Calculated properties

compound & space group & case & expt. & method & remark & result \\
\hline
BaZn3Ge2 & C2/m & - & - & r2SCAN & metallic, and in good metals electrons carry most of the heat & B/G 2.36; longitudinal sound velocity 3.74 km s⁻¹; shear wave velocity 1.94 km s⁻¹; average sound velocity 2.18 km s⁻¹; θ$_{D}$ 235 K; minimum lattice contribution to the thermal conductivity 0.56 W/m·K \\
Fr4AmO4 & C2/m & - & - & r2SCAN+rVV10 shifted to the HSE06 gap & - & calculated absorption onset relative to the band gap 0.06 eV; direct absorption onset at α = 10 μm⁻¹ 3.52 eV; optical absorption coefficient for vertical transitions at a wavelength of 589 nm 1.6 per μm; theoretical maximum power conversion efficiency of a 0.5 μm thick solar cell from direct absorption 23.5 % \\
alpha-tetrathiafulvalene (C6H4S4) & P21/c & +1% biaxial strain in the (001) plane & - & HSE06+D3(BJ) & - & calculated band gap 2.25 eV \\
V$_{12}$Au$_{3}$Si & Pmmm & - & - & r2SCAN & - & plasma frequency ω$_{p}$ 1.58 eV; Fermi-surface rms average of v$_{F}$ 1.10 ×10⁵ m/s; product of resistivity and mean free path 23.8 ×10⁻¹⁶ Ω m²; ω$_{p}$,min 1.15 eV; plasma frequency along the direction where it is highest 1.86 eV; ρλ product along the best axis 17.3 ×10⁻¹⁶ Ω m² \\
Ca2Mg15In2 & R-3m & - & - & r2SCAN & - & plasma frequency ω$_{p}$ 3.52 eV; Fermi-surface rms average of v$_{F}$ 5.75 ×10⁵ m/s; product of resistivity and mean free path 24.8 ×10⁻¹⁶ Ω m²; ω$_{p}$,min 3.32 eV; plasma frequency along the direction where it is highest 3.87 eV; ρλ product along the best axis 20.6 ×10⁻¹⁶ Ω m² \\
C$_{14}$H$_{11}$N$_{2}$O$_{11}$Tb & P-1 & - & - & r2SCAN+rVV10 & - & elastic tensor component C$_{45}$ 0.7 GPa; elastic tensor component C$_{46}$ 0.9 GPa; elastic tensor component C$_{56}$ -6.4 GPa \\
BaCu$_{2}$P$_{2}$ & I4/mmm & - & - & r2SCAN & - & intensity reflection coefficient at 450 nm 43 %; intensity reflection coefficient at 550 nm 44 %; intensity reflection coefficient at 633 nm 46 %; intensity reflection coefficient at 650 nm 45 % \\
La$_{2}$Co$_{3}$RhAs$_{4}$ & P-4m2 & - & - & r2SCAN & - & principal EFG component V$_{zz}$ at the La site -1.40 ×10²¹ V/m²; EFG asymmetry parameter η at the La site 0.95; size of the La NMR quadrupolar coupling C$_{Q}$ 6.99 MHz; highest NQR transition frequency for La 1.35 MHz; principal EFG component V$_{zz}$ at the Rh site -2.05 ×10²¹ V/m²; EFG asymmetry parameter η at the Rh site 0.00 \\
Be$_{2}$SnSiAs$_{4}$ & I-4 & electrons & - & r2SCAN + SOC & The undoped crystal's own electrons and holes change the coefficient by 10 μV/K or more up to 10¹⁸ per cm³ at 900 K, and the second set's often at heavier doping and lower temperature too. Those values hang on the gap, and on giving electrons and holes the same relaxation time. r2SCAN usually makes a gap too narrow. HSE06 gives these bands a gap of 1.20 eV & absolute Seebeck coefficient S(T = 600 K) at doping level N = 1e+18 cm⁻³ -460 uV/K; absolute Seebeck coefficient S(T = 600 K) at doping level N = 1e+19 cm⁻³ -269 uV/K; absolute Seebeck coefficient S(T = 600 K) at doping level N = 1e+20 cm⁻³ -122 uV/K; absolute Seebeck coefficient S(T = 600 K) at doping level N = 1e+21 cm⁻³ -83 uV/K \\
Cu$_{3}$GeSe$_{4}$ & I-42m & - & - & r2SCAN & - & imaginary part of the dielectric constant due to interband transitions at 0.5 eV 18; imaginary part of the dielectric constant due to interband transitions at 0.75 eV 9.1; imaginary part of the dielectric constant due to interband transitions at 1 eV 3.7; imaginary part of the dielectric constant due to interband transitions at 1.25 eV 2.2; imaginary part of the dielectric constant due to interband transitions at 1.5 eV 3.5; imaginary part of the dielectric constant due to interband transitions at 2 eV 5.1 \\
GdCr2Al20 & Fd-3m & - & volume = 16.43 Å³/atom (293 K, diffraction) & r2SCAN & - & V/N 16.1 A^3/atom \\
Ru$_{2}$CoPt$_{4}$Al & P4/mmm & fixed Ru$_{2}$CoPt$_{4}$Cu cell & - & LDA & - & N(E) within ~0.2 eV of E$_{F}$ 1.241 states/eV per atom; DOS spin polarization near E$_{F}$ -20.25 %; largest on-site spin moment 1.624 μB \\
Hf$_{3}$GeO$_{8}$ & I-42m & electrons & - & r2SCAN + SOC & - & absolute Seebeck coefficient S(T = 900 K) at doping level N = 1e+18 cm⁻³ -820 uV/K; absolute Seebeck coefficient S(T = 900 K) at doping level N = 1e+19 cm⁻³ -622 uV/K; absolute Seebeck coefficient S(T = 900 K) at doping level N = 1e+20 cm⁻³ -424 uV/K; absolute Seebeck coefficient S(T = 900 K) at doping level N = 1e+21 cm⁻³ -229 uV/K \\
chalcopyrite CdSnAs$_{2}$ & I-42d & T = 300 K & - & r2SCAN+rVV10 & - & median MFP of heat-carrying phonons 230 nm; median velocity of the phonons responsible for heat conduction 2.1 km s⁻¹; median τ$_{ph}$ (heat carriers) 98 ps \\
Pnnm InS(100) covered by I4/mcm Ba$_{3}$SiO$_{5}$(112) & - & - & - & r2SCAN+rVV10 & - & interface separation energy 0.48 J m-2; closest atomic contact across the interface 2.01 angstrom; interfacial dipole -2.46 eV \\
KLiPuS$_{3}$ & Cmcm & - & - & r2SCAN & - & average net Bader charge per K atom 0.85 e; average net Bader charge per Li atom 0.87 e; average net Bader charge per Pu atom 1.96 e; average net Bader charge per S atom -1.23 e \\